AgCl6KMo [P-31c] by r2SCAN+U+rVV10 => effective density of states for holes at room temperature 1.8e+20 cm^-3, splitting between the top valence band and the next same-spin band 0.00 eV, magnitude of the VBM offset between spin channels 0.20 eV
AlBaSnZn2 [I4mm] by DFT (r2SCAN) => ρ(300 K) 27.0 μΩ·cm
MgRhSn2 [Cmcm] by DFT (r2SCAN) => DOS at the Fermi level (SOC included) 0.31 per eV per atom
orthorhombic cesium lead bromide, [001] axis strained uniaxially by +0.8% by DFT-PBEsol => mean atomic volume 36.8 Å³/atom; vs lab value: unstrained CsPbBr3 (Pnma): volume 39.66 Å³/atom (293 K, diffraction)